Q: What does r2SCAN+rVV10 give for P63/mmc C(0001) on Pm-3m LaZn(110)?
A: The ideal work of separation is 0.891 J m-2, the smallest cross-interface atomic separation is 2.69 angstrom and the V_CPD is 1.13 eV.

Task: estimate the r2SCAN meta-GGA result for SrCaSn2O6 in Pmc21 (at T = 600 K).
Answer: cutoff frequency for 50% of the phonon heat transport 70 cm^-1 and cutoff frequency for 90% of the phonon heat transport 316 cm^-1

Q: What does r2SCAN meta-GGA give for VFeIrGa in F-43m?
A: The magnitude of the Fe spin magnetic moment with spin-orbit coupling is 2.43 Bohr magnetons.

Q: What does DFT (PBEsol) give for L12 VRh3?
A: The V/N is 13 Å³ per atom.
When it is measured, the volume is 13.55 Å³/atom (diffraction).

Task: estimate the r2SCAN meta-GGA result for SrO3 in Aea2.
Answer: B/G 3.32, longitudinal elastic wave velocity (vl) 4.82 km/s, transverse speed of sound 2.23 km/s, Debye sound velocity vD 2.52 km/s, θD 309 K and minimum lattice thermal conductivity 0.88 W/(m·K)

Q: What does HSE06 hybrid DFT give for ZnY2GeN4 in I-42m?
A: The V/N is 15 Å³ per atom.

Task: estimate the r2SCAN+rVV10 result for CdZrBr6 in P-31c.
Answer: ⟨V_Bader⟩(Cd) 16.7 Å³, ⟨V_Bader⟩(Zr) 12.7 Å³ and ⟨V_Bader⟩(Br) 36.2 Å³

Q: What does r2SCAN meta-GGA give for Cu3FeS4 in P-43m?
A: The ⟨V_Bader⟩(Cu) is 12.9 Å³, the ⟨V_Bader⟩(Fe) is 10.1 Å³ and the ⟨V_Bader⟩(S) is 25.6 Å³.

Q: What does MACE-MPA-0 (machine-learned potential) give for Hf4C3N in Cmmm?
A: The E_f is -1.3 eV atom⁻¹.

Q: What does r2SCAN+rVV10 give for TbPaSe4 in C2/m?
A: The V/N is 30 Å³ per atom.

Q: What does r2SCAN meta-GGA give for Ca2PtAl3 in P63/mmc?
A: The ρλ product along the least favorable axis is 22.1 ×10⁻¹⁶ Ω m².

Task: estimate the HISS result for D022 HfAl3.
Answer: lowest optical-branch frequency at the BZ center (negative for an imaginary mode) 137.4 cm^-1

Q: What does HSE06 hybrid DFT give for Cu6SnWSe4S4 in Imm2 (under biaxial strain of +2.4% in the (010) plane)?
A: The lowest optical-branch frequency at the BZ center (negative for an imaginary mode) is 51.06 cm^-1.

Task: estimate the r2SCAN shifted to the HSE06 gap result for PuNbO6 in R-3.
Answer: refractive index at 589 nm (E ⊥ c) 3.06 and index of refraction for c-polarized light (589 nm) 3.10

Q: What does r2SCAN+U+rVV10 give for FeCrO2F2 in Pmm2?
A: The B/G is 1.48, the longitudinal elastic wave velocity (vl) is 5.82 km/s, the transverse speed of sound is 3.47 km/s, the Debye sound velocity vD is 3.84 km/s, the θD is 516 K and the minimum lattice thermal conductivity is 1.4 W/(m·K).

Q: What does r2SCAN+rVV10 shifted to the HSE06 gap give for LiAcNI in R3m?
A: The computed offset of the absorption onset above the band gap is 0.68 eV, the threshold energy for direct absorption of 10 per micrometer is 3.52 eV, the linear absorption coefficient (direct transitions, 589 nm) is 0.00 per μm and the ideal solar conversion efficiency of a 0.5 micron thick PV cell without phonon-assisted absorption is 2.4 %.

Q: What does DFT (PBEsol) give for the Mg3ZnAl3Ge2(10-10) surface in P-62m (17.5-Å-thick slab)?
A: The work function φ is 3.8 eV.

Q: What does r2SCAN+rVV10 give for HfN(100) [Fm-3m]/BaS3(001) [P-421m]?
A: The smallest cross-interface atomic separation is 2.50 angstrom and the dipole-induced potential shift at the interface is -2.08 eV.

Q: What does r2SCAN meta-GGA give for NiPt in I41/amd (remark: metallic, and in good metals electrons carry most of the heat)?
A: The electronic thermal conductivity at 300 K from the Wiedemann–Franz law (PBEsol) is 120 W/(m·K), the B/G is 3.04, the transverse speed of sound is 2.19 km/s, the Debye sound velocity vD is 2.46 km/s, the θD is 310 K and the minimum lattice thermal conductivity is 0.89 W/(m·K).

Q: What does r2SCAN+rVV10 give for Tl3UGe2Te6 in C2/m?
A: The electron effective mass m* is 2.20 m_0.

Q: What does r2SCAN+rVV10 give for Y2BiSb in I41/amd?
A: The Sb 5s-band center vs. EF (occupied states) is -9.23 eV, the Sb 5p orbital occupancy per atom is 3.9 and the Sb 5p-band center vs. EF (occupied states) is -2.36 eV.

Q: What does r2SCAN meta-GGA give for SrPt3Ga4 in P4/mmm?
A: The abs(CQ) for Ga is 5.68 MHz and the highest pure quadrupole resonance frequency of gallium is 2.88 MHz.

Q: What does r2SCAN+rVV10 give for LiCu4B10C10N10I5 in Pm?
A: The E_f is -0.8 eV atom⁻¹.

Task: estimate the r2SCAN meta-GGA result for Ti5Mn4 in P-3m1.
Answer: Ti 3d orbital occupancy per atom 3.0, Ti 3d-band center vs. EF (occupied states) -1.68 eV, Mn 3d orbital occupancy per atom 5.8 and Mn 3d-band center vs. EF (occupied states) -2.19 eV

Q: What does r2SCAN meta-GGA give for CaSO4 in I41/amd?
A: The bandgap pressure coefficient αP is 82.0 meV/GPa, the computed dE_g/d ln V is -6.38 eV, the computed logarithmic volume derivative of the minimum direct bandgap is -6.38 eV and the bulk modulus B is 77.8 GPa.
In experiments on CaSO4 (anhydrite, Cmcm), the bulk modulus is 56.1 GPa.

Q: What does r2SCAN+D3(BJ)-ATM give for the LaIrSbO(100) surface in P4/nmm (8.4-Å-thick slab)?
A: The work function φ is 3.5 eV.

Task: estimate the r2SCAN meta-GGA result for PdCu4 in P42/m (under biaxial strain of -1.2% in the (001) plane).
Answer: relative change in the (001) interplanar spacing 1.845 %

Q: What does r2SCAN with HSE06 band edges give for the Se vacancy in Mg5Se4S in Immm (Wyckoff site 4j, x = 0.5, y = 0, z = 0.3, optimal growth conditions for forming the defect) (remark: further charges may be stable)?
A: The E_form (EF at midgap) is 0.10 eV.

Task: estimate the r2SCAN+U+rVV10 result for SnMo2O6 in Pmn21 (remark: the magnetic order is undecided).
Answer: maximum on-site magnetic moment 1.27 Bohr magnetons, net magnetization 0.44 T, modulus of the electron spin polarization P(EF) 100 % and magnetic energy difference ΔE = E_other − EFM (lowest-energy other order) 0.0 meV per magnetic atom

Task: estimate the r2SCAN meta-GGA result for Mg2(SO3)(SO4) in P-1.
Answer: modulus of rigidity 30.5 GPa, elastic modulus (E) 79.9 GPa, Poisson's ratio 0.31, crystal density 2.64 g cm⁻³, bulk modulus B 61.7 GPa and AU 2.6

Q: What does r2SCAN meta-GGA give for La4BiSe3 in Pmmm?
A: The electrical resistivity at 300 K is 36 μΩ·cm.

Task: estimate the HSE06 hybrid DFT result for K3RhO4 in P-1.
Answer: computed smallest direct band-gap energy Eg,dir 2.40 eV and computed band gap including spin-orbit coupling 2.32 eV